Calculated properties

PdSe2 (P21/c), interstitial H, in the growth that favours it most / r2SCAN+rVV10 with HSE06 band edges (remark: further charges may be stable) / defect formation energy at mid-gap: 1.45 eV
monoclinic ordered NbGa0.5Al0.5 (#11) / r²SCAN / mean Nb Bader volume: 17.3 Å3 / mean Ga Bader volume: 19.7 Å3 / mean Al Bader volume: 12.2 Å3
hexagonal La5Ge3S (#193) / r²SCAN / magnitude of the S quadrupole coupling constant: 0.759 MHz / highest ν_NQR(S): 0.379 MHz
orthorhombic AlW5Ta6 (#71) / EAM (force field) (remark: without LO-TO splitting) / highest optical phonon frequency at Γ: 289 cm^-1
RbSrBO3 (P63/mmc) / r2SCAN shifted to the HSE06 gap / threshold energy for direct absorption of 1 per micrometer: 5.90 eV / computed offset of the absorption onset above the band gap: 1.07 eV / threshold energy for direct absorption of 10 per micrometer: 7.63 eV / absorption coefficient at 589 nm from direct transitions: 0.00 per μm / photovoltaic efficiency limit of a 0.5 μm film from direct optical transitions: 0.0 %
cubic FeMnNb2 (#225) / r²SCAN / total magnetic moment per atom: 0.00 μB/atom
orthorhombic Ni8Nd2B2H (#35) / r²SCAN / ΔH_f: -0.39 eV per atom
triclinic Np3PaRb2O12 (#2) / r2SCAN+U / total spin moment (SOC included): 1.89 μB per formula unit
CuAu-type copper indium sulfide, Te-for-In substitution, 1 in 8 / HSE06 / computed widest gap in the density of states around E_F: 0.697 eV / computed HOMO-LUMO gap: 0.697 eV / total spin moment per cell: 1 μ_B / highest spin moment of any atom: 0.340 μ_B [observed: undoped CuInS2 (chalcopyrite, I-42d): band gap = 1.53 eV]
cubic ordered Ga0.25Al0.75N (#215) / DD-RSH-CAM / computed E_g^dir: 5.408 eV [observed: Ga0.25Al0.75N (alloy, wurtzite, P63mc): band gap = 5.25 eV (film, 300 K, deep-UV photoluminescence)]
FeNi (C2/m), (20-1) surface, ending in Fe over Ni / r²SCAN / outward relaxation of surface Fe atoms relative to the slab center: -0.17 Å
monoclinic Bi2Ge2O7 (#12) / r2SCAN+D3(BJ)-ATM / hole effective mass m_h* harmonically averaged over directions: 1.470 m_e
hexagonal Al9Ir2Sr (#191) / r²SCAN / main component V_zz of the EFG tensor at Sr: -1.87 ×10²¹ V/m² / (V_xx − V_yy)/V_zz at the Sr site: 0.00 / magnitude of the Sr quadrupole coupling constant: 13.8 MHz / highest ν_NQR(Sr): 2.30 MHz
monoclinic OsBiSe (#14) / r2SCAN shifted to the HSE06 gap / refractive index along the b axis at 589 nm: 4.62 / refractive index at 589 nm in a direction 44° from the a axis: 4.70 / refractive index at 589 nm at 20° to the c axis: 5.53
monoclinic HgCu2SiTe3S (#8), (11-1) facet, half a plane of Hg termination above S, from the bulk band edges / r2SCAN+rVV10 / surface EA: 4.46 eV
tetragonal Zn2NiTi3 (#123) / r²SCAN / plasma frequency ω_p: 2.80 eV / root-mean-square Fermi velocity: 3.23 ×10⁵ m/s / product of electrical resistivity ρ and carrier mean free path λ: 21.3 ×10⁻¹⁶ Ω m² / min. plasma freq.: 1.43 eV / maximum Drude plasma frequency: 3.28 eV / resistivity–mean free path product along the best axis: 15.9 ×10⁻¹⁶ Ω m²
cubic K2IrBr6 (potassium hexabromoiridate(IV)) (#225) / r2SCAN+SOC (remark: doubtful: it includes the strain energy of another functional's geometry) / ΔH_f: -1.23 eV per atom
tetragonal SnAlO2 (#139) / r2SCAN+rVV10 / computed E_gap: 0.00 eV
amorphous Nb2O5, O vacancy / HSE06 (remark: this method failed its lab check; a learned potential made the glass; the carrier often lies away from the defect) / site-to-site standard deviation of the ε(+1/0) transition level relative to the valence band maximum: 0.30 eV / site-to-site standard deviation of the ε(+2/0) transition level relative to the valence band maximum: 0.20 eV
trigonal V2Sr4O9 (#165), n-type conduction / HSE06 with spin–orbit coupling (remark: The electrons are so heavy that they may hop rather than move in bands, which the calculation assumes) / 600 K Seebeck coefficient when doped to 1e+18 carriers per cubic centimeter: -822 uV/K / 600 K Seebeck coefficient when doped to 1e+19 carriers per cubic centimeter: -624 uV/K / 600 K Seebeck coefficient when doped to 1e+20 carriers per cubic centimeter: -425 uV/K / 600 K Seebeck coefficient when doped to 1e+21 carriers per cubic centimeter: -226 uV/K
rhombohedral Be2K3Cl8 (#166) / HSE06 / computed E_gap: 0.00 eV
monoclinic ZnAg2La2 (#12) / r²SCAN / elastic constant C11: 60.7 GPa / elastic constant C12: 46.8 GPa / elastic constant C13: 44.3 GPa / elastic constant C22: 83.7 GPa / elastic constant C23: 49.3 GPa / elastic constant C33: 65.7 GPa
rhombohedral ZnRh3Ni3 (#148) / r²SCAN / ΔH_f: -0.06 eV per atom
orthorhombic RuNiMg2Ge2 (#72) / r²SCAN / modulus of rigidity: 45.0 GPa / E: 118 GPa / Poisson's ratio (μ): 0.31 / crystal density: 5.96 g/cm3 / bulk modulus: 101 GPa / universal anisotropy: 0.52
tetragonal SnCrAsO6 (#102) / r2SCAN+U shifted to the HSE06 gap / n(0): 2.03 / ε_inf: 4.11 / index of refraction at 589 nm: 2.07 / long-wavelength birefringence: 0.114 / 589 nm birefringence: 0.118 / Abbe value: 35
fcc Cu(111)/monoclinic In6S7(001) junction / r2SCAN+rVV10 / minimum distance across the interface d_min: 2.19 Å / dipole potential step across the interface: -0.112 eV
Ag3CuS3 (P21/m) / r²SCAN / total magnetic moment per atom: 0.00 μB/atom
trigonal SnNi9Hf2 (#164) / PBEsol / total magnetic moment per atom: 0.00 μB/atom
LaPtAl5 (P4/mmm) / r²SCAN / ΔH_f: -0.62 eV per atom
monoclinic SnIn4Mg3 (#12) / r²SCAN / elastic constant C11: 56.9 GPa / elastic constant C12: 41.3 GPa / elastic constant C13: 40.7 GPa / elastic constant C22: 57.9 GPa / elastic constant C23: 38.6 GPa / elastic constant C33: 67.0 GPa
P-3m1 SnS2(0001) on P41212 SiO2(101) / r2SCAN+rVV10 / minimum distance across the interface d_min: 2.01 Å / dipole potential step across the interface: -1.99 eV
monoclinic ZrO2 (P21/c), -2.4% uniaxial strain along [010] / rigid-ion Morse (force field) / total energy per atom referenced to zero strain: 3.581 meV per atom / uniaxial stress (tension positive): -3.520 GPa